First-principles data

With vdW-DF2, we obtain for PN2F5 in P1 a mean atomic volume of 15 Å3/atom.
With r2SCAN+rVV10, we obtain for monoclinic NiCoTe3 in P2/m, #10 a mean atomic volume of 22 Å3/atom.
Calculations on Fe2Nb5VSe20 in Pm with r2SCAN+rVV10 yield a mean atomic volume of 22 Å3/atom.
With r2SCAN+D3(BJ), we obtain for monoclinic NbWMoSe6 in Cm, #8 (biaxial ε∥ = -3%, (010) plane) a mean atomic volume of 20 Å3/atom.
Measurements on unstrained Ta2O5 (Pmmm) find a volume of 12.73 Å³/atom (diffraction). With r2SCAN, we obtain for B-Ta2O5 (biaxial ε∥ = +0.5%, (001) plane) a mean atomic volume of 12 Å3/atom.
With r2SCAN, we obtain for the random-alloy phase of Mn1.25Ti3.75Ge3 in P6_3/mcm, #193 a mean atomic volume of 16 Å3/atom.
With r2SCAN+U, we obtain for rhombohedral Mn3GeO6 in R3, #146 a mean atomic volume of 10 Å3/atom.
Calculations on hexagonal LuIr3Ga2 in P6/mmm, #191 with PBEsol yield a mean atomic volume of 17 Å3/atom.
With r2SCAN, we obtain for MgHfPd2Ga2 in P-3m1 a mean atomic volume of 17 Å3/atom.
With r2SCAN+rVV10, we obtain for orthorhombic RbCuSiTe2Se in C222_1, #20 a mean atomic volume of 30 Å3/atom.
With r2SCAN+rVV10, we obtain for trigonal ScMgAl2 in P3m1, #156 a mean atomic volume of 19 Å3/atom.
As measured, Sr2YCu2GaO7 (Ima2) has a volume of 12.97 Å³/atom (diffraction). With r2SCAN, we obtain for Sr2YCu2GaO7 in Ima2 a mean atomic volume of 13 Å3/atom.
With r2SCAN, we obtain for orthorhombic CoSi in Cmcm, #63 a mean atomic volume of 11 Å3/atom.
When Ru2B3 (P63/mmc) is measured, the volume is 9.36 Å³/atom (diffraction). Calculations on hexagonal Ru2B3 in P6_3/mmc, #194 with PBEsol yield a mean atomic volume of 9 Å3/atom.
Experimentally, unstrained C10H10O2S2 (C2/c) has a volume of 10.54 Å³/atom (153 K, diffraction). With r2SCAN+rVV10, we obtain for monoclinic C10H10O2S2 in C2/c, #15 (biaxial ε∥ = +1.5%, (010) plane) a mean atomic volume of 10 Å3/atom.
With r2SCAN, we obtain for tetragonal Cd4Te2SeS in I-4, #82 a mean atomic volume of 31 Å3/atom.